DFT results

We ran a learned potential, harmonic, on a structure that the potential relaxed and DFT didn't on GdMnOsH6 (space group F-43m) (element: H) and found that its upper-to-lower edge frequency ratio of the lowest phonon band gap (machine-learning potential, 1 if no gap) is 2.65, its MLIP zero-point energy E_ZPE is 143.8 meV/atom, its vibrational entropy at 298 K by a learned potential is 139.5 J/(mol K), its average vibrational frequency of H from a machine-learning potential is 1099 cm-1 and its √⟨u²⟩ per Cartesian direction for H at T = 298 K (machine-learned force field) is 0.157 angstrom.

When NaRb2CsSe2 (space group Cmcm) (element: Cs) is calculated with a learned potential, harmonic, on a structure that the potential relaxed and DFT didn't, the upper-to-lower edge frequency ratio of the lowest phonon band gap (machine-learning potential, 1 if no gap) is 1.27, the MLIP zero-point energy E_ZPE is 16.8 meV/atom, the vibrational entropy at 298 K by a learned potential is 297.0 J/(mol K), the average vibrational frequency of Cs from a machine-learning potential is 50 cm-1 and the √⟨u²⟩ per Cartesian direction for Cs at T = 298 K (machine-learned force field) is 0.187 angstrom.

When Pd2Sr2GeP (space group P-6m2) is calculated with PET-MAD, harmonic (on a structure that the potential relaxed and DFT didn't), the upper-to-lower edge frequency ratio of the lowest phonon band gap (machine-learning potential, 1 if no gap) is 1.04, the MLIP zero-point energy E_ZPE is 25.5 meV/atom, the vibrational entropy at 298 K by a learned potential is 232.8 J/(mol K) and the constant-volume heat capacity C_V at 298 K (MLIP, harmonic approximation) is 143.4 J/(mol K).

When LaCa4NaN2 (space group R-3m) is calculated with PET-MAD, harmonic, on a structure that the potential relaxed and DFT didn't, the upper-to-lower edge frequency ratio of the lowest phonon band gap (machine-learning potential, 1 if no gap) is 1.08, the MLIP zero-point energy E_ZPE is 34.6 meV/atom and the vibrational entropy at 298 K by a learned potential is 256.0 J/(mol K).

When TcH (space group P6_3/mmc) (element: Tc) is calculated with PET-MAD, harmonic (on a structure that the potential relaxed and DFT didn't), the upper-to-lower edge frequency ratio of the lowest phonon band gap (machine-learning potential, 1 if no gap) is 2.73, the MLIP zero-point energy E_ZPE is 89.9 meV/atom, the vibrational entropy at 298 K by a learned potential is 33.2 J/(mol K), the constant-volume heat capacity C_V at 298 K (MLIP, harmonic approximation) is 32.0 J/(mol K), the average vibrational frequency of Tc from a machine-learning potential is 179 cm-1 and the √⟨u²⟩ per Cartesian direction for Tc at T = 298 K (machine-learned force field) is 0.055 angstrom.

We ran PET-OMAD, harmonic, on a structure that the potential relaxed and DFT didn't on Au2CaBa (space group Pmmn) and found that its upper-to-lower edge frequency ratio of the lowest phonon band gap (machine-learning potential, 1 if no gap) is 1.1, its MLIP zero-point energy E_ZPE is 15.5 meV/atom and its vibrational entropy at 298 K by a learned potential is 203.2 J/(mol K).

We ran a learned potential, harmonic, on a structure that the potential relaxed and DFT didn't on Ba3CaNd2Zn12 (space group Imm2) and found that its upper-to-lower edge frequency ratio of the lowest phonon band gap (machine-learning potential, 1 if no gap) is 1, its MLIP zero-point energy E_ZPE is 19.8 meV/atom and its vibrational entropy at 298 K by a learned potential is 790 J/(mol K).

When Pb3O4 (space group C2/m) is calculated with PET-MAD, harmonic (on a structure that the potential relaxed and DFT didn't), the upper-to-lower edge frequency ratio of the lowest phonon band gap (machine-learning potential, 1 if no gap) is 1.21, the MLIP zero-point energy E_ZPE is 44.0 meV/atom, the vibrational entropy at 298 K by a learned potential is 212.1 J/(mol K) and the constant-volume heat capacity C_V at 298 K (MLIP, harmonic approximation) is 151.9 J/(mol K). Experimentally, Pb3O4 (P42/mbc) has a standard entropy of 211.3 J/(mol K) (298.15 K, evaluated compilation) and a heat capacity of 146.9 J/(mol K) (298 K).

When TiNF (space group Pmmn) is calculated with a learned potential, harmonic, on a structure that the potential relaxed and DFT didn't, the upper-to-lower edge frequency ratio of the lowest phonon band gap (machine-learning potential, 1 if no gap) is 1, the MLIP zero-point energy E_ZPE is 70.5 meV/atom and the vibrational entropy at 298 K by a learned potential is 52.8 J/(mol K).

When Cs2SiSb2 (space group Ibam) is calculated with a learned potential, harmonic, on a structure that the potential relaxed and DFT didn't, the upper-to-lower edge frequency ratio of the lowest phonon band gap (machine-learning potential, 1 if no gap) is 1.05, the MLIP zero-point energy E_ZPE is 22.2 meV/atom and the vibrational entropy at 298 K by a learned potential is 238.0 J/(mol K).

We ran PET-OMat, harmonic, on a structure that the potential relaxed and DFT didn't on Hg3La (space group P6_3/mmc) and found that its upper-to-lower edge frequency ratio of the lowest phonon band gap (machine-learning potential, 1 if no gap) is 1, its MLIP zero-point energy E_ZPE is 10.8 meV/atom and its vibrational entropy at 298 K by a learned potential is 237.6 J/(mol K).

We ran a learned potential, harmonic, on a structure that the potential relaxed and DFT didn't on MoO3 (space group P2_1/m) and found that its upper-to-lower edge frequency ratio of the lowest phonon band gap (machine-learning potential, 1 if no gap) is 1.01, its MLIP zero-point energy E_ZPE is 76.2 meV/atom and its vibrational entropy at 298 K by a learned potential is 78.4 J/(mol K). In experiments on MoO3 (Pnma), the standard entropy is 77.72 J/(mol K) (298.15 K, evaluated compilation).

When Li3CsCl4 (space group I-4m2) is calculated with PET-MAD, harmonic (on a structure that the potential relaxed and DFT didn't), the upper-to-lower edge frequency ratio of the lowest phonon band gap (machine-learning potential, 1 if no gap) is 1.46, the MLIP zero-point energy E_ZPE is 35.4 meV/atom, the vibrational entropy at 298 K by a learned potential is 268.0 J/(mol K) and the constant-volume heat capacity C_V at 298 K (MLIP, harmonic approximation) is 182.4 J/(mol K).

We ran a learned potential, harmonic, on a structure that the potential relaxed and DFT didn't on OsReTiSb (space group P4/nmm) (element: Sb) and found that its upper-to-lower edge frequency ratio of the lowest phonon band gap (machine-learning potential, 1 if no gap) is 1.08, its MLIP zero-point energy E_ZPE is 32.7 meV/atom, its vibrational entropy at 298 K by a learned potential is 126.8 J/(mol K), its average vibrational frequency of Sb from a machine-learning potential is 178 cm-1 and its √⟨u²⟩ per Cartesian direction for Sb at T = 298 K (machine-learned force field) is 0.055 angstrom.

When LaLiO (space group P4/nmm) is calculated with PET-MAD, harmonic (on a structure that the potential relaxed and DFT didn't), the upper-to-lower edge frequency ratio of the lowest phonon band gap (machine-learning potential, 1 if no gap) is 1.6, the MLIP zero-point energy E_ZPE is 43.4 meV/atom, the vibrational entropy at 298 K by a learned potential is 81.3 J/(mol K) and the constant-volume heat capacity C_V at 298 K (MLIP, harmonic approximation) is 66.3 J/(mol K).

We ran a learned potential, harmonic, on a structure that the potential relaxed and DFT didn't on Pd9SrSb2P3 (space group P6_3/mmc) (element: Sr) and found that its upper-to-lower edge frequency ratio of the lowest phonon band gap (machine-learning potential, 1 if no gap) is 1.07, its MLIP zero-point energy E_ZPE is 29.5 meV/atom, its vibrational entropy at 298 K by a learned potential is 566 J/(mol K), its average vibrational frequency of Sr from a machine-learning potential is 32 cm-1 and its √⟨u²⟩ per Cartesian direction for Sr at T = 298 K (machine-learned force field) is 0.292 angstrom.